{"formula": "monoclinic HfNpN2Te", "sg": "P21/m", "xc": "DFT (r2SCAN)", "electrons per atom (filled shells, Np 6d)": 1.8, "band centre from the valence band top (filled shells, Np 6d) [eV]": -3.87, "electrons per atom (filled shells, Np 5f)": 3.9, "band centre from the valence band top (filled shells, Np 5f) [eV]": -1.26, "electrons per atom (filled shells, Hf 5d)": 2.1, "band centre from the valence band top (filled shells, Hf 5d) [eV]": -3.85}
{"formula": "tetragonal GaInAg2Te4", "sg": "I-4", "case": "missing indium atom, defect formation energy minimized over growth conditions", "xc": "r2SCAN+rVV10 with HSE06 band edges", "remark": "further charges may be stable", "formation energy with Fermi level at valence band top (charge 0) [eV]": 2.03, "formation energy with Fermi level at valence band top (charge -1) [eV]": 2.21, "formation energy with Fermi level at valence band top (charge -2) [eV]": 2.69, "formation energy with Fermi level at valence band top (charge -3) [eV]": 3.33}
{"formula": "C15 MgCu2(110) grown on L12 HfIr3(110)", "xc": "r2SCAN+rVV10", "work of separation [J/m²]": 4.54, "shortest distance across [Å]": 2.43, "contact potential [eV]": -0.65}
{"formula": "tetragonal IrRuSr2Si2", "sg": "P-4m2", "xc": "DFT (r2SCAN)", "magnetisation [T]": 0.045, "spin polarisation at Fermi level [%]": 21}
{"formula": "cubic In7Pt3", "sg": "Im-3m", "xc": "PBEsol + spin-orbit coupling", "highest phonon energy [meV]": 25}
{"formula": "monoclinic MgBiCsSe3", "sg": "P21/m", "xc": "r2SCAN+rVV10", "electron effective mass [m_e]": 0.43}
{"formula": "orthorhombic PtIrNiTi", "sg": "Pmmm", "xc": "DFT (r2SCAN)", "bulk modulus [GPa]": 257}
{"formula": "monoclinic Bi2Ge2O7", "sg": "C2/m", "xc": "DFT (r2SCAN)", "distance to the next valence band [eV]": 1.07}
{"formula": "cubic Zn2Sb2O7", "sg": "Fd-3m", "xc": "derived from DFT (r2SCAN)", "band gap of the r2SCAN run from which G0W0 starts [eV]": 2.12}
{"formula": "Na3W7N12", "sg": "P-31m", "xc": "DFT (r2SCAN)", "volume [Å³/atom]": 10.9}
{"formula": "Cu2HfSn", "sg": "P63/mmc", "xc": "DFT (r2SCAN)", "resistivity times mean free path along worst axis [×10⁻¹⁶ Ω m²]": 31.8}
{"formula": "SrMg3(CO3)4", "sg": "R32", "xc": "DFT (r2SCAN)", "highest polar longitudinal frequency [cm-1]": 1627}
{"formula": "orthorhombic CoCaSi4O10", "sg": "Ccce", "case": "300 K", "xc": "r2SCAN+U", "median speed (heat carriers) [km/s]": 2.0}
{"formula": "rhombohedral Al2In2Sc3N7", "sg": "R-3m", "case": "(0001) biaxial strain, ε = +2%", "xc": "PET-OMat-S (machine-learned potential)", "lowest optical phonon at the zone centre (negative if imaginary) [cm⁻¹]": 69.32}
{"formula": "Ca2TeO5", "sg": "C2/c", "xc": "DFT (r2SCAN)", "electronic permittivity": 3.45, "ionic permittivity": 7.55, "refractive index": 1.86, "birefringence": 0.034, "reflectance below the gap": 0.090, "electronic polarisability [Å³ per formula unit]": 11.4}
{"formula": "monoclinic C12H8CuN2O4", "sg": "C2/c", "xc": "r2SCAN+rVV10", "magnetic moment [μB/atom]": 0.00}
{"formula": "Ca0.1Mg0.1Si0.2O0.6 glass", "case": "titanium substitutional on magnesium, avg. over sites", "xc": "hybrid DFT (HSE06)", "remark": "this method failed its lab check; a learned potential made the glass; HSE06 spreads holes too much in silica", "effective correlation energy U (charge +1) [eV]": 1.83, "effective correlation energy U (charge 0) [eV]": 0.82}
{"formula": "monoclinic Mn2NaCsBr6", "sg": "C2/c", "xc": "r2SCAN+U+rVV10", "electrons per atom (filled shells, Cs 5p)": 6.0, "band centre from the valence band top (filled shells, Cs 5p) [eV]": -6.45, "electrons per atom (filled shells, Mn 3d)": 5.2, "band centre from the valence band top (filled shells, Mn 3d) [eV]": -2.73, "electrons per atom (filled shells, Br 4p)": 5.7, "band centre from the valence band top (filled shells, Br 4p) [eV]": -1.30}
{"formula": "triclinic C13H14N6O6", "sg": "P-1", "xc": "r2SCAN+rVV10", "electron density of states mass [m_e]": 12, "effective density of conduction states at 300 K [per cm³]": 1.1e+21, "distance to the next conduction band [eV]": 0.08, "hole mass [m_e]": 14, "hole density of states mass [m_e]": 9.2, "effective density of valence states at 300 K [per cm³]": 7.1e+20}
{"formula": "trigonal Ag2CaTe2", "sg": "P-3m1", "xc": "r2SCAN+rVV10", "remark": "without LO-TO splitting", "highest zone-center phonon [cm-1]": 180}
{"formula": "triclinic NaCa2Si3O9H", "sg": "P-1", "case": "hole self-trapping", "xc": "DFT (r2SCAN)", "trapping energy [eV]": 1.15, "level above valence band [eV]": 2.47, "distortion energy [eV]": 1.32, "hopping barrier [eV]": 0.43}
{"formula": "rhombohedral BiFeO3", "sg": "R3c", "xc": "r2SCAN+U shifted to the HSE06 gap", "refractive index at 589 nm (across c)": 2.64, "refractive index at 589 nm (along c)": 2.53, "experiment": "BiFeO3 (R3c): refractive index 2.6 (film, at 635 nm, transmission); BiFeO3 (rhombohedral 3m perovskite, R3c): refractive index 2.836 (film, 47 nm, at 800 nm, in the basal plane, spectroscopic ellipsometry)"}
{"formula": "orthorhombic Co3YP2", "sg": "Pmmn", "case": "(001) facet, Y-terminated, with 2 Co beneath", "xc": "DFT (r2SCAN)", "moment within spheres of topmost atoms (Co) [μB]": 1.26}
{"formula": "Ti2Rh2AsP", "sg": "P-4m2", "xc": "SevenNet-0 (machine-learned potential)", "formation energy [eV/atom]": -0.90}
{"formula": "BiAlF6", "sg": "R-3", "xc": "DFT (r2SCAN)", "electron Frohlich coupling": 5.01, "electron polaron binding [meV]": 288, "electron polaron mass [m_e]": 4.0, "hole Frohlich coupling": 15.1, "mean longitudinal polar phonon [meV]": 53}
{"formula": "monoclinic CdNa4H6", "sg": "Cc", "xc": "DFT (r2SCAN)", "electron mass (at 2° from c) [m_e]": 0.95, "electron mass (at 2° from the normal to the bc plane) [m_e]": 2.0, "electron mass (along b) [m_e]": 2.3}
{"formula": "CoIr2Pd", "sg": "R-3m", "xc": "DFT (r2SCAN)", "colour CIELAB (L*)": 89, "colour CIELAB (a*)": 2, "colour CIELAB (b*)": 4, "colour CIELAB (C*)": 4}
{"formula": "orthorhombic GaZn2Pt3", "sg": "Cmmm", "xc": "DFT (r2SCAN)", "states at the Fermi level [per eV per atom]": 0.20}
{"formula": "hexagonal silicon pyrophosphate (SiP2O7)", "sg": "P63/m", "case": "n-type conduction", "xc": "r2SCAN + spin-orbit coupling", "highest power factor over relaxation time (300 K) [×10¹⁰ W/(m K² s)]": 3.1, "highest power factor over relaxation time (600 K) [×10¹⁰ W/(m K² s)]": 8.4, "highest power factor over relaxation time (900 K) [×10¹⁰ W/(m K² s)]": 16}
{"formula": "Ca2Pd3Zn", "sg": "R-3m", "case": "neutral Ca vacancy, 24-atom cell", "xc": "hybrid DFT (HSE06)", "density of states within about 0.4 eV of the Fermi level [states/eV per atom]": 0.267}
{"formula": "rhombohedral arsenic triselenide (As2Se3)", "sg": "R-3m", "xc": "hybrid DFT (HSE06)", "calculated least direct gap [eV]": 0.81, "calculated band gap with spin-orbit coupling [eV]": 0.75, "experiment": "As2Se3 (amorphous): optical gap 1.76 eV (300 K, liquid quenched); As2Se3 (phase not stated): smallest direct gap 2.0 eV (single crystal, 300 K, optical absorption)"}
{"formula": "tetragonal VSiSb", "sg": "P4/nmm", "xc": "DFT (r2SCAN)", "density of states within about 0.2 eV of the Fermi level [states/eV per atom]": 0.201, "Drude plasma energy (mean over directions) [eV]": 1.899, "Drude plasma energy (in the basal plane) [eV]": 1.986, "Drude plasma energy (along c) [eV]": 1.711, "resistivity times mean free path, ρλ (mean over directions) [10⁻¹⁶ Ω m²]": 51.64, "resistivity times mean free path, ρλ (in the basal plane) [10⁻¹⁶ Ω m²]": 45.43}